| Element | First ionization energy (eV) |
|---|---|
| hydrogen (H) | 13.60 |
| radium (Ra) | 5.28 |
| calcium (Ca) | 6.11 |
| krypton (Kr) | 14.00 |